Simulation summary

With r2SCAN+rVV10, we obtain for rhombohedral Eu3Li4GeAs2 (R-3m, no. 166) (remark: the magnetic order is undecided) a largest atomic magnetic moment of 6.90 μB, a volume magnetization μ_0M of 0.00 T, a magnitude of the spin polarization at the Fermi level of 0.0 % and an energetic preference for ferromagnetism over the lowest-lying alternative ordering of -4 meV per magnetic atom. Calculations on monoclinic Pt4Se3Cl2 (C2/c, no. 15) (start: r²SCAN) with GW (G0W0@r2SCAN) yield a calculated VBM–CBM gap of 1.42 eV. Calculations on ZrIr (Pnma) with DFT (PBE) yield a B_0 of 177 GPa. With r2SCAN meta-GGA, we obtain for KCuIO5 (C2/c) an average volume per atom of 14.9 Å^3/atom. With r2SCAN meta-GGA, we obtain for trigonal BeEuLiF5 (P3, no. 143) (remark: the magnetic order is undecided) a magnetization M of 0.88 μB/atom. Calculations on KMo2O6 (Pmmn) with r2SCAN meta-GGA yield a theoretical density of 4.53 g/cc, an energy relative to competing phases of 105 meV per atom, an E_coh of 5.33 eV per atom and a N(E_F) of 0.12 per eV per atom. With r2SCAN meta-GGA, we obtain for cubic aluminum vanadate (F-43m, no. 216) a shear modulus G of 25 GPa and an E-modulus of 69 GPa. With HSE06 hybrid DFT, we obtain for orthorhombic ThSrCsF7 (Imm2, no. 44) an average volume per atom of 20.0 Å^3/atom. With r2SCAN meta-GGA, we obtain for monoclinic Ti2Sc2O7 (C2/m, no. 12) an average volume per atom of 12.3 Å^3/atom. With r2SCAN+rVV10, we obtain for monoclinic Au4Ag9Li3Te8 (C2, no. 5) a calculated VBM–CBM gap of 0.44 eV. With r2SCAN+U, we obtain for Co2TaWO8 (P2) a theoretical density of 7.76 g/cc and an energy relative to competing phases of 43 meV per atom. Calculations on In2AlN3 (I-4m2) with DFT (PBE) yield an average volume per atom of 14.0 Å^3/atom. Experiment gives Ba (Im-3m) a volume of 63.44 Å³/atom (300 K, diffraction). Calculations on face-centered cubic barium with PET-OMAD-S (machine-learned potential) yield an average volume per atom of 58.6 Å^3/atom. In the lab, TlCl (cubic, Pm-3m) shows a band gap of 3.2 eV. With HSE06@PBE, we obtain for orthorhombic thallium chloride (Cmcm, no. 63) a calculated VBM–CBM gap of 2.90 eV. With DFT (PBE), we obtain for tetragonal Co2HoSi2 (I4/mmm, no. 139) (remark: 4f levels left out) a calculated VBM–CBM gap of 0.00 eV. Calculations on tetragonal ordered PtGe0.5Si0.5 (P4/mmm, no. 123) with DFT (PBE) yield a lowest optical phonon frequency at Γ (imaginary shown as negative) of -43.62 1/cm.